DFT results

Crystal  Space group  Case  Theory  Result  expt.
tetragonal SrMgPd2Ga  I-4m2  -  r2SCAN  cell parameter a 4.253 Å; lattice parameter c 11.54 Å  -
Cu3AsS4  I-42m  Ni substituting for As, 1 in 5  r2SCAN  cell parameter a 5.237 Å; lattice parameter c 10.44 Å; average of the 4 shortest interatomic distances from the doping site 2.167 Å; per-atom volume change ΔV/V0 -1.258 %  -
orthorhombic SrMg2AsP  Cmmm  -  HSE06  cell parameter a 5.932 Å; cell parameter along the b axis 13.32 Å; lattice parameter c 5.935 Å; ρ 3.430 g cm⁻³; average distance from each atom to its closest neighbor 2.763 Å; avg. distance from Sr to its 8 NNs 3.456 Å  -
CsCl-type YAg  -  -  PBE+D3  cell parameter a 3.592 Å  a = 3.62 Å (CsCl type, 298 K)
WP2  C2/m  Sc substituting for W, 16.7% Sc  r2SCAN  cell parameter a 8.637 Å; cell parameter along the b axis 3.238 Å; lattice parameter c 7.468 Å; average of the 11 shortest interatomic distances from the doping site 2.765 Å; per-atom volume change ΔV/V0 3.300 %  -
hexagonal CaZnGe  P-62m  -  r2SCAN  cell parameter a 6.955 Å; lattice parameter c 4.371 Å; ρ 4.844 g cm⁻³; average distance from each atom to its closest neighbor 2.768 Å; min. internuclear distance 2.647 Å  -
C15 EuRh2  -  -  PBEsol  cell parameter a 7.507 Å; ρ 11.24 g cm⁻³; average distance from each atom to its closest neighbor 2.807 Å; minimum first-shell coordination distance d_min of Eu 3.112 Å; longest Eu bond length in the first coordination shell 3.251 Å  a = 7.522 Å (diffraction)
α-AgGaO2  R-3m  -  r2SCAN  cell parameter a 2.984 Å; lattice parameter c 18.626 Å  a = 2.991, c = 18.555 Å (3-layer polytype, powder XRD)
NiWO4  P2/c  +2% biaxial strain in the (010) plane  r2SCAN  cell parameter a 4.678 Å; cell parameter along the b axis 5.563 Å; lattice parameter c 5.018 Å; ρ 7.797 g cm⁻³; average distance from each atom to its closest neighbor 1.893 Å; minimum first-shell coordination distance d_min of O 1.816 Å  NiWO4 (P2/c): a = 4.599, b = 5.664, c = 4.91 Å (powder X-ray diffraction, on the paper's own axes)
In6GaP7  R3  -  r2SCAN  cell parameter a 10.92 Å; lattice parameter c 10.12 Å; ρ 4.648 g cm⁻³; average distance from each atom to its closest neighbor 2.488 Å  -
Sr2H3NO6  P-62m  Ca substituting for Sr, 1 in 4  r2SCAN  cell parameter a 6.536 Å; lattice parameter c 3.499 Å; average of the 15 shortest interatomic distances from the doping site 2.667 Å; per-atom volume change ΔV/V0 -3.385 %  -
monoclinic C7H8N4S  P21  (001) plane strained biaxially by -3%  HSE06+D3  cell parameter a 4.280 Å; cell parameter along the b axis 5.153 Å; lattice parameter c 17.73 Å; ρ 1.534 g cm⁻³; average distance from each atom to its closest neighbor 1.187 Å; minimum first-shell coordination distance d_min of H 1.024 Å  -
monoclinic TaMn2S6  C2/m  -  r²SCAN+rVV10  cell parameter a 13.04 Å; cell parameter along the b axis 3.353 Å; lattice parameter c 8.084 Å  -
Ca2RhNiZn  Imm2  at 9 GPa  r2SCAN  cell parameter a 4.011 Å; cell parameter along the b axis 8.288 Å; lattice parameter c 5.292 Å; ρ 5.798 g cm⁻³; average distance from each atom to its closest neighbor 2.578 Å; minimum first-shell coordination distance d_min of Ca 2.806 Å  -
triclinic BaScTe3  P-1  -  PBEsol  cell parameter a 6.003 Å; cell parameter along the b axis 7.858 Å; lattice parameter c 8.379 Å  -
trigonal Ce2N2Se  P-3m1  (0001) plane strained biaxially by -3%  HSE06  cell parameter a 3.783 Å; lattice parameter c 7.081 Å; ρ 7.326 g cm⁻³; average distance from each atom to its closest neighbor 2.409 Å; minimum first-shell coordination distance d_min of N 2.253 Å; longest N bond length in the first coordination shell 2.324 Å  unstrained Ce2N2Se (P-3m1): c = 7.048 Å (single crystal, single-crystal X-ray diffraction)
triclinic In3Al3P5As  P1  -  r2SCAN  cell parameter a 4.042 Å; cell parameter along the b axis 7.002 Å; lattice parameter c 10.69 Å  -
orthorhombic RuGa2  Fddd  -  r²SCAN-L  cell parameter a 4.759 Å; cell parameter along the b axis 8.260 Å; lattice parameter c 8.723 Å  a = 8.19, c = 8.712 Å (orthorhombic TiSi2 type, ceramic, powder XRD, on the paper's own axes)
hexagonal TaMo2C3  P-6m2  -  PBEsol  cell parameter a 2.932 Å; lattice parameter c 16.96 Å; ρ 10.76 g cm⁻³; average distance from each atom to its closest neighbor 2.187 Å  -
tetragonal PtAu8  I4/mmm  -  r2SCAN  cell parameter a 8.705 Å; lattice parameter c 4.096 Å; ρ 18.95 g cm⁻³; average distance from each atom to its closest neighbor 2.882 Å  -
rhombohedral TlGaF6  R-3  -  r2SCAN  cell parameter a 5.109 Å; lattice parameter c 14.14 Å; ρ 6.047 g cm⁻³; average distance from each atom to its closest neighbor 1.926 Å  -
trigonal Fr2MgZnI6  P-3m1  -  r2SCAN  cell parameter a 8.327 Å; lattice parameter c 6.990 Å; ρ 5.132 g cm⁻³; average distance from each atom to its closest neighbor 3.135 Å  -
tetragonal GdCoC  P42/mmc  -  PBEsol  cell parameter a 3.585 Å; lattice parameter c 6.972 Å  -
orthorhombic RbSb  P212121  -  r²SCAN+rVV10  cell parameter a 7.188 Å; cell parameter along the b axis 7.288 Å; lattice parameter c 12.781 Å  a = 7.315, b = 7.197, c = 12.815 Å (on the paper's own axes)
monoclinic CuIrS2  P21/m  Ir-site Sn, 1 in every 8 substituted  r2SCAN  cell parameter a 6.248 Å; cell parameter along the b axis 3.596 Å; lattice parameter c 6.988 Å; average of the 6 shortest interatomic distances from the doping site 2.587 Å; per-atom volume change ΔV/V0 2.059 %  -
monoclinic GeSi5  P2/c  -  HSE06  cell parameter a 5.476 Å; cell parameter along the b axis 5.475 Å; lattice parameter c 8.657 Å; ρ 2.874 g cm⁻³; average distance from each atom to its closest neighbor 2.363 Å; lattice parameter β (conventional cell) 108.4 °  -
cubic Mg2FeH6  Fm-3m  -  PBEsol  cell parameter a 6.336 Å; ρ 2.886 g cm⁻³; average distance from each atom to its closest neighbor 1.705 Å; minimum first-shell coordination distance d_min of H 1.552 Å; longest H bond length in the first coordination shell 1.552 Å  a = 6.447 Å (cubic, powder, diffraction), density = 2.76 g/cm³
monoclinic Cu2SiTe3  Cm  -  r2SCAN  cell parameter a 7.263 Å; cell parameter along the b axis 12.50 Å; lattice parameter c 4.230 Å; ρ 5.720 g cm⁻³; average distance from each atom to its closest neighbor 2.537 Å; avg. distance from Si to its 4 NNs 2.584 Å  Cu2SiTe3 (cubic or tetragonal): density = 5.69 g/cm³ (X-ray density, X-ray diffraction)
SnSiC  P-3m1  +1.5% uniaxial strain along [1-100]  r2SCAN  cell parameter a 3.692 Å; lattice parameter c 9.258 Å; ρ 4.871 g cm⁻³; average distance from each atom to its closest neighbor 2.038 Å; minimum first-shell coordination distance d_min of C 1.561 Å; longest C bond length in the first coordination shell 1.561 Å  -
tetragonal Fe4Rh5Cu  P4/mmm  -  r2SCAN  cell parameter a 3.003 Å; lattice parameter c 14.73 Å; ρ 10.02 g cm⁻³; average distance from each atom to its closest neighbor 2.559 Å; min. internuclear distance 2.523 Å  -
Fe3In  P63/mmc  spins parallel  PBEsol  cell parameter a 5.386 Å; lattice parameter c 4.225 Å; ρ 8.835 g cm⁻³; average distance from each atom to its closest neighbor 2.485 Å  -
trigonal W4Se5Te3  P3m1  -  r²SCAN+D3(BJ)  cell parameter a 3.384 Å; lattice parameter c 26.96 Å; ρ 9.396 g cm⁻³; average distance from each atom to its closest neighbor 2.583 Å; minimum first-shell coordination distance d_min of W 2.540 Å; longest W bond length in the first coordination shell 2.705 Å  -